According to CAM-B3LYP, rhombohedral InLa$_{2}$O$_{6}$Sc (R-3, No. 148) (at the lattice parameters of La$_{2}$AlInO$_{6}$) has a lowest optical phonon at the zone centre (negative if imaginary) of -63.29 cm⁻¹.
At the r²SCAN level, orthorhombic Cl$_{2}$K$_{5}$NbO$_{4}$ (Amm2, No. 38) shows an electrons per atom (filled shells, K 3p) of 6.0, a band centre from the valence band top (filled shells, K 3p) of -11.76 eV, an electrons per atom (filled shells, Nb 4d) of 2.8, a band centre from the valence band top (filled shells, Nb 4d) of -2.16 eV, an electrons per atom (filled shells, O 2p) of 5.0 and a band centre from the valence band top (filled shells, O 2p) of -1.04 eV.
At the r²SCAN level, the (100) surface of Y4Mg3Si2 (P2/m) shows a surface energy of 1.00 J/m².
According to r²SCAN, RbScS2 (R-3m) has an energy above hull of 0.0 meV/atom, a cohesive energy of 4.67 eV/atom and a density of 3.32 g/cm³.
According to r2SCAN with HSE06 band edges, a missing zinc atom (V$_{Zn}$) in hexagonal Ca$_{2}$CuP$_{3}$Zn$_{2}$ (P6$_{3}$/mmc, No. 194) (in the growth environment that most promotes this defect) (remark: further charges may be stable) has a formation energy with Fermi level in mid gap of 0.02 eV.
According to r²SCAN, orthorhombic-I ZrO2 (Pbca) has a mean longitudinal polar phonon of 81 meV.
According to r²SCAN, monoclinic S$_{5}$Sr$_{6}$ (C2/m, No. 12) has a lowest optical phonon at the zone centre (negative if imaginary) of 85.57 cm⁻¹, a mean lattice thermal conductivity at 300 K of 5.782 W/(m K) and a mean lattice thermal conductivity at 300 K with a single isotope of each element of 5.810 W/(m K).
According to MS2, orthorhombic Ge$_{4}$SiSn (Imm2, No. 44) (remark: doubtful: it includes the strain energy of another functional's geometry) has a formation energy of 0.07 eV per atom.
At the HSE level, an indium substitutional next to the fluorine interstitial (In$_{Si}$–F$_{i}$) in c-Si (remark: shallow levels aren't counted) shows an only stable charge of 0 e.
At the r²SCAN level, orthorhombic BaN$_{2}$Si (Cmce, No. 64) (T/K = 600) shows a lattice thermal conductivity (a) of 5.4 W/(m K), a lattice thermal conductivity (b) of 2.0 W/(m K) and a lattice thermal conductivity (c) of 5.0 W/(m K).
According to r²SCAN, trigonal PdY$_{3}$Zn$_{2}$ (P-3m1, No. 164) has an elastic constant (C11) of 127 GPa, an elastic constant (C12) of 53.1 GPa, an elastic constant (C13) of 46.4 GPa, an elastic constant (C33) of 129 GPa, an elastic constant (C44) of 34.0 GPa and an elastic constant (C14) of 4.0 GPa.
At the r2SCAN+rVV10 level, Cs2GeBr5F (I4mm) shows an energy above hull of 30 meV/atom, a cohesive energy of 3.12 eV/atom and a density of 4.31 g/cm³.
According to r²SCAN, hexagonal Hf$_{4}$N$_{2}$PZn (P-6m2, No. 187) has an electrons per atom (filled shells, N 2p) of 4.1 and a band centre from the Fermi level (filled shells, N 2p) of -5.64 eV.
At the PET-OMAD-S+D3(BJ) (machine-learned potential) level, monoclinic BrCClY$_{2}$ (Cm, No. 8) (Cm ordering) shows a volume of 21.2 Å³ per atom.
According to r²SCAN, rhombohedral SiTa$_{2}$V$_{3}$ (R-3m, No. 166) has an interband ε2 (3 eV) of 17 and an interband ε2 (5 eV) of 13.
At the r²SCAN level, monoclinic O$_{7}$P$_{2}$Pd$_{2}$ (C2/m, No. 12) shows an energy above hull of 46 meV/atom, a cohesive energy of 4.76 eV/atom and a density of 4.60 g/cm³.
According to r²SCAN, Mn$_{3}$NNi antiperovskite has a volume of 11.7 Å³ per atom. Experimentally, Mn3NNi (Pm-3m) has a volume of 11.74 Å³/atom (diffraction).
At the r²SCAN level, tetragonal InPt$_{9}$Sc$_{2}$ (P4/mmm, No. 123) shows a volume of 15.9 Å³ per atom.
According to r2SCAN+rVV10, monoclinic C$_{10}$H$_{14}$ (P2$_{1}$/c, No. 14) has a formation energy of 0.02 eV per atom.
According to r2SCAN+rVV10, a film of β-SiB$_{3}$ (010) on cuprite Cu$_{2}$O (110) has a shortest distance across of 1.68 Å.
According to r2SCAN+D3(BJ), monoclinic BrGaS (C2/m, No. 12) (remark: doubtful) has an electron effective mass of 0.49 electron masses.
At the r²SCAN level, monoclinic S$_{6}$Sn$_{2}$TiV$_{2}$ (C2/m, No. 12) shows a log moment slope with log volume of 0.48 and a hydrostatic bulk modulus of 55.3 GPa.
At the PET-OMat-S (machine-learned potential) level, orthorhombic AlAu$_{4}$Ca$_{2}$GaMg$_{2}$ (C222, No. 21) shows a lowest optical phonon at the zone centre (negative if imaginary) of 39.26 cm⁻¹.
At the r²SCAN level, cubic VZn$_{6}$ (Fm-3m, No. 225) shows an absorption of a small sphere in water (400 to 700 nm) of 11 μm²/μm³ and an absorption of a small sphere in water (700 to 1350 nm) of 6.8 μm²/μm³.
According to r²SCAN, monoclinic AgGe$_{2}$InO$_{6}$ (C2/c, No. 15) has a bulk modulus of 99 GPa.
According to r²SCAN, Y3Mg2Pt3In (Amm2) has a width of hyperbolic range of 0.00 eV and a mean interband ε2 from 800 to 2500 nm of 38.
According to r²SCAN, hexagonal La$_{5}$OSn$_{3}$ (P6$_{3}$/mcm, No. 193) has an elastic constant (C11) of 118 GPa, an elastic constant (C12) of 39.2 GPa, an elastic constant (C13) of 39.0 GPa, an elastic constant (C33) of 86.9 GPa and an elastic constant (C44) of 33.7 GPa.
At the r²SCAN level, SrPdSn3 (I4mm) shows an electron phonon coupling lambda of 0.44, a three lowest branches share of lambda of 36 %, a superconducting temperature of 0.34 K, a superconducting temperature anisotropic of 0.36 K, a superconducting temperature by McMillan's formula of 0.40 K and a superconducting temperature by Allen and Dynes formula of 0.41 K.
According to HSE, cubic F$_{3}$Mn$_{2}$ (F-43m, No. 216) has a magnetic moment of 0.00 μB per atom.
According to r2SCAN+U, Ni3TiO5 (P-1) has a magnetic moment of 0.00 μB per atom.
At the r2SCAN+rVV10 with the gap of HSE06, with independent particles level, monoclinic Ba$_{5}$Cd$_{2}$O$_{2}$Sb$_{4}$ (C2/m, No. 12) (gap: HSE06) shows a thickness for an optical density of 3 at 193 nm of 63 nm, a film's refractive index n at 193 nm of 1.28 and a film's extinction coefficient k at 193 nm of 1.75.
At the r2SCAN+rVV10 level, a film of monoclinic Ba$_{3}$P$_{14}$ (010) on tetragonal CuInS$_{2}$ (110) shows a work of separation of 0.541 J/m², a shortest distance across of 2.11 Å and an interface dipole of -1.02 eV.